Simulation summary

At the r2SCAN+rVV10 level, RbGeI3 (Pnma) shows a hull distance of 0.0 meV atom⁻¹, an E<sub>coh</sub> of 2.74 eV atom⁻¹, a theoretical density of 4.71 g/cm³ and a DFT+SOC formation energy of -0.877 eV atom⁻¹.
At the r2SCAN meta-GGA level, Cu<sub>2</sub>ZrSe<sub>2</sub>S (C2/m, monoclinic) shows a m<sub>h</sub>* along b of 0.28 m_0, an effective mass of holes in a direction inclined at 34° to [101] of 2.0 m_0 and an effective mass of holes in a direction inclined at 16° to [10−1] of 3.1 m_0.
At the HSE06+SOC level, silicon(II) sulfide (SiS) (Cmc2<sub>1</sub>, orthorhombic) shows a Seebeck coefficient S<sub>a</sub> of the undoped material at 600 K of -555 μV/K, a Seebeck coefficient S<sub>a</sub> of the undoped material at 900 K of -375 μV/K, a S<sub>b</sub> (undoped, 600 K) of 589 μV/K, a S<sub>b</sub> (undoped, 900 K) of 465 μV/K, an intrinsic Seebeck coefficient along the c axis at 600 K of -150 μV/K and an intrinsic Seebeck coefficient along the c axis at 900 K of -129 μV/K.
At the r2SCAN+rVV10 shifted to the HSE06 gap level, MgZnTe2 (Cm) shows a calculated absorption threshold measured from the band-gap energy of 0.06 eV, a photon energy at which the direct absorption coefficient reaches 10 μm⁻¹ of 3.50 eV, a direct absorption coefficient at 589 nm of 0.00 per μm and an ideal solar cell efficiency η (thickness L = 0.5 μm, direct absorption) of 10.5 %.
At the a dielectric-dependent hybrid+SOC level, the Sr<sub>0.5</sub>Pb<sub>0.5</sub>ZrO<sub>3</sub>/SrZrO<sub>3</sub> heterojunction, (001) orientation, at the in-plane lattice constant of Ba<sub>0.5</sub>Sr<sub>0.5</sub>HfO<sub>3</sub> shows a valence band step from SrZrO<sub>3</sub> to Sr<sub>0.5</sub>Pb<sub>0.5</sub>ZrO<sub>3</sub> of 1.218 eV, a calculated E<sub>g</sub>(Sr<sub>0.5</sub>Pb<sub>0.5</sub>ZrO<sub>3</sub>) of 4.335 eV and a calculated E<sub>g</sub>(SrZrO<sub>3</sub>) of 5.915 eV.
According to HSE06 with r2SCAN's spin-orbit shift, a LaOBr/PtSTe heterobilayer has a calculated E<sub>g</sub>(PtSTe) of 1.23 eV and a calculated E<sub>g</sub>(LaOBr) of 5.54 eV.
At the r2SCAN meta-GGA level, La4PtIn (F-43m) shows a net spin moment with SOC of 0.88 μB per formula unit.
At the r2SCAN meta-GGA level, glassy Al<sub>2</sub>O<sub>3</sub>-Sc<sub>2</sub>O<sub>3</sub> (34 mol% Sc<sub>2</sub>O<sub>3</sub>, balance Al<sub>2</sub>O<sub>3</sub>) (remark: a learned potential made the glass) shows a static dielectric constant of 12.296.
At the r2SCAN meta-GGA level, Y<sub>3</sub>PdGa<sub>5</sub> (P-62m, hexagonal) shows a worst-axis ρ<sub>0λ</sub> of 38.1 ×10⁻¹⁶ Ω m².
According to r2SCAN+rVV10, La8AsSe3S4 (R-3m) has a volume per atom of 26.8 Å3/atom.
According to r2SCAN+rVV10, Pnma Ca3AsN(100) on Fd-3m Ge(110) has a work of interfacial separation of 1.41 J/m², a closest atomic contact across the interface of 1.86 Å and an interfacial dipole of -2.54 eV.
At the r2SCAN meta-GGA level, Mg<sub>3</sub>Ga<sub>11</sub> (Immm, orthorhombic) shows an unscreened Drude ħω_p of 6.72 eV, a minimum unscreened ħω_p over polarizations of 5.69 eV, a position of the lowest plasmon resonance of 13.70 eV, a plasmonic quality factor −ε<sub>1</sub>/ε<sub>2</sub> at 633 nm of 0.99, a solar absorptance of an opaque sample of 19 % and a VLT (10 nm film) of 8 %.
At the BLYP level, terbium(III) nitride (TbN) (Fm-3m, cubic) shows a formation enthalpy of -1.64 eV atom⁻¹. When it is measured, the formation enthalpy is -1.8 eV/atom (powder, 298 K, oxide melt solution calorimetry).
According to r2SCAN+SOC, PtSiSb (Pbca, orthorhombic) (remark: The undoped crystal's own electrons and holes change the coefficient by 10 μV/K or more up to 10¹⁸ per cm³ at 300 K, up to 10¹⁹ at 600 K and up to 10²⁰ at 900 K, and the second set's often at heavier doping and lower temperature too. Those values hang on the gap, and on giving electrons and holes the same relaxation time. HSE06 gives these bands a gap of 0.40 eV) has a thermoelectric power of the undoped crystal at 300 K with density-of-states scattering of 241 μV/K, a thermoelectric power of the undoped crystal at 600 K with density-of-states scattering of 52 μV/K and a thermoelectric power of the undoped crystal at 900 K with density-of-states scattering of 7 μV/K.
At the r2SCAN+rVV10 level, Na2BaCaCl6 (R3) shows a magnitude of e²qQ/h at the Ca site of 0.292 MHz and a highest nuclear quadrupole resonance frequency of calcium of 0.063 MHz.
At the r2SCAN meta-GGA level, Sc<sub>2</sub>Ag<sub>2</sub>Al (Cmmm, orthorhombic) shows a magnetic moment on the scandium atom of 0.14 μ_B.
At the r2SCAN meta-GGA level, YMgSi<sub>3</sub> (Cmcm, orthorhombic) shows a real dielectric function ε<sub>1</sub>(633 nm) of -8.2 and an imaginary part of the dielectric constant at a wavelength of 633 nm of 20.
According to r2SCAN meta-GGA, Y<sub>3</sub>Mg<sub>3</sub>RhPd<sub>2</sub> (P-62m, hexagonal) has a plasma frequency of 3.13 eV, a √⟨v_F²⟩ of 3.66 ×10⁵ m/s, an electrical resistivity times electron MFP of 19.9 ×10⁻¹⁶ Ω m², a minimum plasma frequency of 2.70 eV, a max. plasma freq. of 3.85 eV and a resistivity × MFP along the best axis of 11.9 ×10⁻¹⁶ Ω m².
At the r2SCAN meta-GGA level, Pd<sub>8</sub>Pt<sub>2</sub>Sn (C2/m, monoclinic) shows a C<sub>abs</sub>/V of a small sphere in water (400–700 nm) of 16 μm²/μm³ and a C<sub>abs</sub>/V of a small sphere in water (700–1350 nm) of 3.1 μm²/μm³.
According to r2SCAN with HSE06 band edges, Al incorporated on the Si sublattice in monoclinic dibarium magnesium disilicate (remark: further charges may be stable) has an emission bandwidth at 300 K for electron capture by a center of charge 0 of 0.70 eV.
At the r2SCAN+U+rVV10 shifted to the HSE06 gap level, Cs<sub>2</sub>VBr<sub>4</sub>F<sub>2</sub> (C2/m, monoclinic) shows a calculated absorption threshold measured from the band-gap energy of 0.06 eV, a photon energy at which the direct absorption coefficient reaches 10 μm⁻¹ of 4.20 eV, a direct absorption coefficient at 589 nm of 0.00 per μm and an ideal solar cell efficiency η (thickness L = 0.5 μm, direct absorption) of 12.6 %.
According to r2SCAN+rVV10, ML WS<sub>2</sub> in contact with RuO<sub>2</sub>(110) has an unrelaxed separation energy per unit area of 0.429 J/m², a vertical distance between the monolayer and the surface of 2.375 Å, a contact work function of 5.510 eV and a ΔE<sub>vac</sub> on adding the sheet of -0.186 eV.
At the DFT-LDA level, Rb<sub>2</sub>Sb<sub>2</sub>STe<sub>3</sub> (P1, triclinic) (remark: doubtful) shows a directionally averaged hole effective mass (harmonic mean) of 0.950 m_0.
According to r2SCAN+U, MgV5O10 (P1) has a hull distance of 68 meV atom⁻¹ and a theoretical density of 4.17 g/cm³.
According to DFT-LDA, SiSSe (Pm, monoclinic) has a volume per atom of 21.7 Å3/atom.
According to r2SCAN meta-GGA, Bi2In4O9 (Pbam) has a B<sub>0</sub> of 74 GPa.
According to r2SCAN meta-GGA, Cs2NaSmF6 (Fm-3m) has an electron density-of-states effective mass of 0.46 m_0, a CB effective density of states at 300 K of 7.9e+18 per cm³, an energy distance from the lowest conduction band to the next of 0.71 eV, a hole effective mass of 14 m_0, a m<sub>h</sub>* (DOS) of 40 m_0 and an effective DOS N<sub>v</sub> (T = 300 K) of 6.4e+21 per cm³.
According to r2SCAN meta-GGA, Sc3Ni2In (P4/mmm) (remark: metallic, and in good metals electrons carry most of the heat) has a K/G of 2.29, a v<sub>l</sub> of 5.17 km s⁻¹, a shear wave velocity of 2.72 km s⁻¹, a Debye velocity of 3.04 km s⁻¹, a Debye temperature T<sub>D</sub> of 346 K and a minimal lattice thermal conductivity (k<sub>min</sub>) of 0.86 W m-1 K-1.
At the HSE06 hybrid DFT level, Mg incorporated on the In sublattice complexed with Hf incorporated on the In sublattice in bixbyite diindium trioxide (Ia-3, cubic) shows a trap level E<sub>t</sub> − E<sub>v</sub> (0/+) of 0.41 eV and a trap depth E<sub>c</sub> − E<sub>t</sub> (0/+) of 2.20 eV.
At the PET-OMAD-S (machine-learned potential) level, the point defect V_Ge[0] in orthorhombic Cu2 Ge1 S2 Te2 Zn1 (Fmm2) (pure-element reservoirs, 32-atom supercell) shows a ΔE<sub>f</sub> of 1.35 eV.
According to r2SCAN meta-GGA, FeCoAl12 (Amm2) has an ω<sub>p</sub> (E ∥ a) of 3.9 eV, a plasma energy ħω_p in the b direction of 2.9 eV and a c-axis plasma frequency of 3.7 eV.
According to HSE06 hybrid DFT, AgAuC<sub>2</sub>N<sub>2</sub>S<sub>2</sub> (Pmn2<sub>1</sub>, orthorhombic) has a volume per atom of 22.2 Å3/atom.